LaNiHf₂N₄ (Cmcm) / r2SCAN meta-GGA / La 5d orbital occupancy per atom 1.5 / La 5d-band center vs. EF (occupied states) -3.55 eV / La 4f orbital occupancy per atom 0.3 / La 4f-band center vs. EF (occupied states) -2.29 eV / Ni 3d orbital occupancy per atom 8.5 / Ni 3d-band center vs. EF (occupied states) -2.34 eV
FePd₈Pt₂ (C2/m) / r2SCAN meta-GGA / mean atomic volume 15 Å3/atom
Pbcn Mo2C(101) on P63/mmc Ti(10-10) / r2SCAN+rVV10 / W_sep 5.63 J/m² / shortest distance across the interface 2.04 Å / CPD 0.467 eV
CrNbS₅ (P2₁/m), (101) surface, S-terminated, with S, S and S beneath / r2SCAN+rVV10 / m_loc of the uppermost Cr sites 2.59 μ_B
ZnGeAs₂(110) [I4̄2d] on a ZnSnAs₂(110) [I4̄2d] substrate / r2SCAN+rVV10 with HSE06 band edges (remark: not checked against measurements) / valence band offset (ZnGeAs₂ relative to ZnSnAs₂) 0.00 eV / conduction band offset (ZnGeAs₂ relative to ZnSnAs₂) 0.38 eV
TlErS₂ (R3̄m), (101̄4) surface, S-terminated, with TlEr beneath / r2SCAN+rVV10 / surface energy per unit area 0.6 J/m²
ScIrSi₃ (I4mm) / r2SCAN meta-GGA / Sc 3d orbital occupancy per atom 1.9 / Sc 3d-band center vs. EF (occupied states) -2.65 eV / Ir 5d orbital occupancy per atom 8.2 / Ir 5d-band center vs. EF (occupied states) -4.32 eV / Si 3p orbital occupancy per atom 2.8 / Si 3p-band center vs. EF (occupied states) -4.84 eV
Au₄Ga₂Bi₃ (C2/m) / r2SCAN meta-GGA / modulus of rigidity (G) 15.8 GPa / Young's modulus (Y) 44.1 GPa / Poisson ratio (ν) 0.39 / crystal density 12.7 g/cc / modulus of hydrostatic compression 67.6 GPa / universal elastic anisotropy index 4.4
LaNbGa (P4/nmm) / r2SCAN meta-GGA / mean atomic volume 25 Å3/atom
CaAu₂SnGe (P4/nmm) / HSE06 hybrid DFT / calculated band gap 0.0 eV
Ga₂Al₂As₃P (Fmm2) / DFT (PBEsol) / wavenumber of the lowest-lying optical phonon at the Brillouin zone centre (negative if imaginary) 86.12 cm⁻¹ / lattice thermal conductivity at 300 K, averaged over x, y and z 26.79 W/(m·K) / average lattice thermal conductivity of the isotopically pure crystal at 300 K 27.24 W/(m·K)
Hf₂Ru₃Sb₂ (R3m) / HSE06 with spin-orbit coupling / HSE06 overall share of valence-band-edge spins along a single axis 50 % / CBM spin splitting (HSE06) 13 meV / ΔE_valley (VBM, HSE06) 0.000 meV / HSE06 lowest direct band gap minus fundamental band gap, both including spin–orbit coupling 0.12 eV
Mg₄W₂O₉ (C2/c) / r2SCAN+U / effective mass of electrons 5.40 mₑ
ScVO₄ (scandium vanadate) (P2/c), [010] axis strained uniaxially by -2.4% / r2SCAN+D3(BJ)-ATM / calculated minimum vertical band gap 2.395 eV; vs measured: unstrained ScVO4 (I41/amd): optical gap 3.49 eV (77 K, lowest band of the luminescence excitation spectrum)
Hg₂W₉O₂₇ (Cmc2₁) / HSE06 hybrid DFT / formation energy from the elements -2.0 eV/atom
NbCoAs₂ (Pnma) / r2SCAN meta-GGA / modulus of the cobalt nuclear quadrupole coupling e²Qq/h 12.3 MHz / maximum cobalt nuclear quadrupole resonance (NQR) frequency 2.58 MHz
MgCd2ZnSe4 (I-4), Se vacancy / HSE06 hybrid DFT (remark: further charges may be stable) / ε(2+/0) − Ev 1.26 eV / Ec − ε(2+/0) 0.96 eV
NaLiSO₄ (lithium sodium sulfate) (I4̄) / TASK / calculated band gap 9.0 eV
Sc₈Ti₉PtB₃₆ (R3̄m) / r2SCAN meta-GGA / crystal density 4.60 g/cc / ΔE vs. competing phases 28 meV/atom / atomization energy per atom 6.55 eV/atom / DOS(EF) 0.22 per eV per atom
ZnIn₂ZrN₄ (I4̄) / HSE06 hybrid DFT / wavenumber of the lowest-lying optical phonon at the Brillouin zone centre (negative if imaginary) 136.6 cm⁻¹
Pt11In5 (P2/m) / DFT (PBEsol) / near-Fermi-level density of states (DOS, window half-width ≈ 0.4 eV) 0.436 states/eV per atom
Y₃Co₂Zn (P4/mmm) / HISS / magnetic moment 0.2 μ_B/atom
Nb₂Rh₂GaBi (I4̄2d) / DFT (PBEsol) (remark: doubtful) / effective mass of electrons 0.21 mₑ
Cu(111) [Fm3̄m] grown on PtCoO₂(0001) [R3̄m], lattice match 4 / r2SCAN+rVV10 / W_sep 5.02 J/m² / shortest distance across the interface 2.40 Å / CPD -0.146 eV